Simulation summary

At the r2SCAN+rVV10 level, InPS₄ (C222₁, orthorhombic) shows a volume per atom of 23.7 Å3/atom. Experimentally, InPS4 (I-4) has a volume of 23.87 Å³/atom (diffraction). At the r2SCAN meta-GGA level, Mg₄Sn₃S₇ (Imm2, orthorhombic) shows a volume per atom of 21.0 Å3/atom. At the r2SCAN meta-GGA level, Pu₃O₈ (Cmcm, orthorhombic) shows a volume per atom of 15.3 Å3/atom. According to DFT (PBEsol), Ta₅SiC₄ (P6₃/mmc, hexagonal) has a volume per atom of 12.0 Å3/atom.